First-principles data

Task: estimate the PBEsol result for a silicon-on-phosphorus substitution (site 1 of 2) in ordered In0.5Ga0.5P0.75Sb0.25 (space group #38) (16.7% Si).
Answer: calculated E_LUMO − E_HOMO 0.000 eV

Task: estimate the PET-OMat-S (machine-learned potential) result for TiTaAl2 (space group #47).
Answer: enthalpy of formation -0.32 eV atom⁻¹

Q: What does r2SCAN give for Rb3MoO3F3 (space group #146)?
A: The crystallographic density D_x is 4.00 g/cm³, the energy above the convex hull of competing phases is -26 meV/atom and the cohesive energy of the solid is 4.56 eV atom⁻¹.

Task: estimate the r2SCAN result for NaBaSb (space group #62).
Answer: crystallographic density D_x 4.43 g/cm³, energy above the convex hull of competing phases -72 meV/atom and cohesive energy of the solid 2.95 eV atom⁻¹

Q: What does PBE+D3(BJ) give for a sheet of gamma-GaSe (space group R3m) (4 layers)?
A: The cleavage energy is 0.31 J m-2.

Task: estimate the r2SCAN+U result for Li2FeSiO4 (space group #31).
Answer: maximum spin polarization of the current over all directions 0.0 %, maximum altermagnetic spin splitting 0.00 eV, mean altermagnetic spin-splitting energy ⟨ΔE⟩ 0.000 eV and energy of the lowest non-altermagnetic order relative to the lowest altermagnetic order -3.6 meV per magnetic atom

Task: estimate the r2SCAN result for Pd3Sb2Se2 (space group #164).
Answer: net magnetization 0.00 Bohr magnetons per atom

Q: What does PBEsol give for zinc-blende AlAs (space group F-43m) (-0.8% biaxial strain in the (110) plane)?
A: The bulk modulus B_0 is 75 GPa.
Measurements on unstrained AlAs (zincblende, F-43m) find a bulk modulus of 77 GPa.

Q: What does PBEsol give for DyMg5CuAg3 (space group #160)?
A: The fully quasi-harmonic average linear thermal expansivity at 300 K using the PBEsol functional is 25.6 ppm/°C, the fraction of the positive thermal expansion canceled by negative-Grüneisen modes at 300 K (PBEsol) is 0.0 % and the mean linear CTE mismatch vs 21 × 10⁻⁶/K at 300 K (PBEsol) is 0.9 ppm/°C.

Task: estimate the r2SCAN result for MgIr3B2 (space group #119).
Answer: calculated E_gap 0.00 eV

Q: What does r2SCAN give for InGa2BO6 (space group #62)?
A: The electron density-of-states effective mass is 0.31 m0, the smallest principal value of the conduction-band effective mass tensor is 0.31 m0, the heaviest principal electron mass is 0.33 m0, the energy separation to the next conduction band at the CBM is 2.38 eV, the hole density-of-states effective mass is 11.09 m0 and the lowest hole effective mass in any crystal direction is 2.14 m0.

Q: What does r2SCAN give for rock-salt ScS (space group Fm-3m) (+1.5% uniaxial strain along [110])?
A: The calculated E_gap is 0.00 eV.
Measurements on unstrained ScS (Fm-3m) find a band gap of 0 eV (metallic, no gap).

Task: estimate the r2SCAN result for Na5AuAs2 (space group #166).
Answer: ε_elec from r2SCAN 7.45

Task: estimate the r2SCAN result for TlSnTeCl (space group #160).
Answer: net magnetization 0.00 Bohr magnetons per atom

Q: What does PBEsol give for ordered AgTa0.5Nb0.5O3 (space group #146) (+2.4% biaxial strain in the (11-20) plane) (remark: doubtful)?
A: The harmonic mean of the directional hole effective masses is 1.624 m0.

Q: What does PBEsol give for D022 NbPd3 (space group I4/mmm)?
A: The a-axis length is 3.878 Å, the unit cell dimension c is 7.963 Å, the crystallographic density D_x is 11.43 g/cm³ and the average nearest-neighbor distance is 2.742 Å.
When it is measured, a = 3.895, c = 7.913 Å (diffraction).